Computed values

* hexagonal molybdenum dinitride (No. 194): r2SCAN bulk elastic modulus 349 GPa [observed: MoN2 (3-layer polytype, R3m): bulk modulus = 77 GPa (powder, 300 K, synchrotron XRD in diamond-anvil cell)]
* HfReB2 (Amm2): PET-OMAD-S (machine-learned potential) bulk elastic modulus 236 GPa
* rhombohedral calcium tantalum nitride (CaTaN2) (No. 166): PBEsol bulk elastic modulus 215 GPa
* tetragonal strontium titanium tantalum oxide (Sr2TiTaO6) (No. 87): r2SCAN bulk elastic modulus 176 GPa